CsCmTe2 in P63/mmc was studied in DFT-HSE06, where its calculated band gap equals 2.01 eV.
Within DFT-HSE06, ordered Sr0.5Ca0.5Se0.5S0.5 in R3m is found to have a calculated band gap of 3.10 eV.
Experimentally, Ba2P2S6 (P21/c) has a band gap of 4.3 eV (powder, 295 K, UV-vis diffuse reflectance). Within DFT-HSE06, Ba2P2S6 in P21/c is found to have a calculated band gap of 4.30 eV.
The (10-10) surface plane of Sc3FeGa3Sn2 in P-62m (12.0 Å thick layer) was studied in DFT-HSE06, where its calculated band gap equals 0.00 eV.
EuMn2O3 in P-3m1 was studied in DFT-HSE06, where its calculated band gap equals 0.99 eV.
Nb3VO8 in Cm was studied in DFT-HSE06, where its calculated band gap equals 0.00 eV.
Within r2SCAN+rVV10, Ce2Y2CI5 in C2/m is found to have a calculated band gap of 0.00 eV.
CdPb4S5 in I4/mmm (+2% [100] uniaxial strain) was studied in evGW@r2SCAN, where its calculated band gap equals 1.18 eV.
Rh3Zn2Sb in P-3m1 (-1.6% [11-20] uniaxial strain) was studied in LAK, where its calculated band gap equals 0.00 eV.
Within LAK, BeCu2SnTe4 in I-42m is found to have a calculated band gap of 0.00 eV.
Pb2TmSbO6 in C2/m was studied in DFT-HSE06 (remark: 4f levels left out), where its calculated band gap equals 3.42 eV.
Within DFT-r2SCAN, Ba4LaO5 in I4 is found to have a calculated band gap of 0.00 eV.
Within TPSSh, Cs2HgPbS4 in C2 is found to have a calculated band gap of 1.98 eV.
Within DFT-HSE06, CuMnPdO4 in Imma is found to have a calculated band gap of 0.73 eV.
RbBeInF6 in P21/m was studied in DFT-HSE06, where its calculated band gap equals 7.34 eV.
KGdZnSe3 in Cmcm was studied in DFT-HSE06, where its calculated band gap equals 3.00 eV.
Within DFT-r2SCAN, VO in R-3m (started as C2/m) is found to have a calculated band gap of 0.00 eV.
Within DFT-HSE06, Fr2MnBr6 in Fm-3m is found to have a calculated band gap of 1.31 eV.
TiTe in P-6m2 was studied in DFT-HSE06, where its calculated band gap equals 0.00 eV.
ordered Cd0.5Hg0.5Se0.75Te0.25 in P3m1 was studied in PBEsol+U, where its calculated band gap equals 0.00 eV.
Cu2SnTe3 in Imm2 (at a pressure of 3 GPa) was studied in MN15-L, where its calculated band gap equals 0.00 eV.
Within DFT-r2SCAN, Sc3Al8Ge in Pmmm is found to have a calculated band gap of 0.00 eV.
Hf4MnRh3 in P4/mmm (+2.4% strain along the [110] axis, no transverse cell relaxation) was studied in DFT-r2SCAN, where its calculated band gap equals 0.00 eV.
GaZrMoO6 in P42nm was studied in DFT-HSE06, where its calculated band gap equals 2.31 eV.
Within DFT-HSE06, TlLaSiSe4 in P21 is found to have a calculated band gap of 2.77 eV.
Within DFT-HSE06, TlPbDyBr6 in P-31c (remark: 4f levels left out) is found to have a calculated band gap of 4.34 eV.
Within DFT-r2SCAN, PtCuZn2 in P4/mmm is found to have a calculated band gap of 0.00 eV.
Experiment gives UCu2Si2 (I4/mmm) a band gap of 0 eV (a metal, no gap). UCu2Si2 in P4/nmm was studied in HSE12s, where its calculated band gap equals 0.00 eV.
Within DFT-HSE06, C6H4BO2Br in C2/c is found to have a calculated band gap of 4.55 eV.
Experimentally, bulk GaTaO4 (P2/c) has a band gap of 4.61 eV (powder, diffuse reflectance). The (100) surface plane of GaTaO4 in Pna21 (8.4 Å thick layer) was studied in HSE12, where its calculated band gap equals 4.67 eV.
Within DFT-PBEsol, In2STe2 in Imm2 is found to have a calculated band gap of 0.87 eV.
Within r2SCAN+D4, ordered Ba0.8Sr0.2O in I4/m (strained +2.25% in shear between [110] and [001]) is found to have a calculated band gap of 2.51 eV.